## Hg$_{2}$Cd$_{4}$Mg$_{2}$AsTe$_{7}$ (P1), far pair
r²SCAN+D3(BJ)-ATM+SOC results
remark: doubtful: it includes the strain energy of another functional's geometry
pair interaction energy (negative = attractive): 0.038 eV

## Ga$_{4}$Ru$_{2}$Zr$_{3}$ (C2/m)
DFT-r2SCAN results
(ρλ)_max (worst transport axis): 26.1 ×10⁻¹⁶ Ω m²

## Ag$_{2}$RbPSe$_{3}$S (Cm)
r²SCAN+rVV10 results
EFG V$_{zz}$ (P): 0.62 ×10²¹ V/m²
phosphorus electric field gradient (EFG) asymmetry parameter: 0.42
EFG V$_{zz}$ (S): 18.5 ×10²¹ V/m²
sulfur electric field gradient (EFG) asymmetry parameter: 0.53
absolute value of eQV_zz/h at the sulfur nucleus: 31.1 MHz
max. NQR freq. (S): 16.3 MHz

## C6H4Br2O2Se (Pc), at 1.5 GPa
r²SCAN+D3(BJ)-ATM results
volume per atom: 13 Å3/atom
experiment: C6H4Br2O2Se (Pc) at ambient pressure: volume 13.96 Å³/atom (120 K, diffraction)

## DyNaRb$_{2}$Cl$_{6}$ (Fm$\bar{3}$m)
r²SCAN+rVV10 results
formation energy from the elements: -2.5 eV/atom

## LiNa$_{3}$H$_{4}$ (Cmmm)
DFT-r2SCAN results
electron effective mass along the a axis: 0.41 m₀
electron effective mass m$_{e}$* along the b direction: 0.76 m₀
m$_{e}$*[001]: 1.1 m₀

## SnNi$_{2}$Zr$_{2}$ (P4$_{2}$/mnm)
DFT-r2SCAN results
formation energy from the elements: -0.6 eV/atom

## Re3HS4 (C2/m)
DFT-r2SCAN results
m$_{h}$* at 8° from [10$\bar{1}$]: 2.5 m₀
effective hole mass parallel to b: 2.8 m₀
m$_{h}$* at 19° from [101]: 4.0 m₀

## Cs$_{3}$BP$_{2}$ (C2/c), electron carriers
r²SCAN + spin-orbit coupling results
maximum S²σ/τ at 300 K for abs(S) ≥ 100 μV/K: 10 ×10¹⁰ W/(m K² s)

## Na3CrCl6 (P-31c)
r²SCAN+U and HSE06 results
maximum polar-mode LO frequency ω$_{LO}$: 350 cm^-1

## RbPaVO5 (C2/c)
DFT-r2SCAN results
m$_{e}$* (DOS): 2.2 m₀
conduction band effective density of states N$_{c}$ at 300 K: 8.1e+19 cm⁻³
splitting between the lowest CB and the next like-spin CB: 0.12 eV
energy offset to the CBM of the other spin channel: 0.50 eV
hole eff. mass: 7.1 m₀
valence band DOS mass: 6.6 m₀

## monoclinic zirconium(IV) oxide, Zr monovacancy
DFT-HSE06 results
remark: the host may rearrange around v_Zr(-1); v_Zr can rearrange into a lower defect
total magnetic moment in charge state -1: 1 μB

## C$_{10}$H$_{6}$B$_{2}$F$_{4}$N$_{4}$ (C2/m)
HISS results
computed direct band gap: 5.382 eV

## CsBiUO6 (Imma)
DFT-r2SCAN results
energy above the hull (EAH): 18 meV/atom
atomisation energy per atom: 5.04 eV/atom
D$_{calc}$: 6.66 g/cc
SOC-corrected formation energy: -2.184 eV/atom

## diantimony tritelluride (P$\bar{3}$c1)
r²SCAN+D4 results
sliding energy barrier: 0.75 meV Å⁻²
sliding energy barrier (higher value if there are two interlayer gaps): 0.75 meV Å⁻²

## Ba$_{6}$Ga$_{2}$O$_{10}$ (I4/m)
DFT-r2SCAN results
remark: the crystal is unstable
−ΔE$_{rxn}$ with solid Ni: 3.15 eV per Ni atom

## Cu$_{3}$Ag$_{4}$F$_{10}$ (I4/mmm)
DFT-r2SCAN results
shear modulus: 13.7 GPa
Young's modulus: 39.1 GPa
transverse contraction ratio: 0.43
D$_{calc}$: 6.21 g/cc
bulk modulus (K): 88.7 GPa
universal anisotropy index (5G_V/G$_{R}$ + K$_{V}$/K$_{R}$ − 6): 2.1

## P$_{2}$Se (P2$_{1}$/m), at 600 K
r²SCAN+rVV10 results
cutoff frequency for 50% of the phonon heat transport in 100 nm grains: 85 cm^-1
cutoff frequency for 90% of the phonon heat transport in 100 nm grains: 211 cm^-1

## Ca3Al3SbSi2O14 (P321), holes
r²SCAN + spin-orbit coupling results
remark: The holes are so heavy that they may hop rather than move in bands, which the calculation assumes
thermopower S with 1e+18 carriers/cm³ at 600 K: 827 μV/K
thermopower S with 1e+19 carriers/cm³ at 600 K: 628 μV/K
thermopower S with 1e+20 carriers/cm³ at 600 K: 430 μV/K
thermopower S with 1e+21 carriers/cm³ at 600 K: 234 μV/K

## Mg$_{4}$SrS$_{2}$O$_{3}$ (Cm)
DFT-r2SCAN results
highest Gamma-point phonon wavenumber of the calculated cell: 571.8 cm^-1

## Zr$_{2}$AlSe$_{6}$ (R$\bar{3}$m)
r²SCAN+rVV10 results
D$_{calc}$: 5.14 g/cc
E$_{compound}$ − E$_{competing}$ phases: 44 meV/atom
atomisation energy per atom: 4.84 eV/atom

## Ti$_{5}$MgN$_{6}$ (C2/m)
DFT-r2SCAN results
bulk modulus B: 275 GPa

## C$_{6}$H$_{3}$N$_{3}$O$_{9}$ (P2$_{1}$)
r²SCAN+rVV10 results
effective hole mass parallel to b: 1.4 m₀
c-axis hole mass m$_{h}$,c: 3.3 m₀

## KYCuSe3 (P21/m)
r²SCAN+rVV10 results
imaginary part of the interband dielectric function at 3 eV: 2.2
imaginary part of the interband dielectric function at 5 eV: 3.6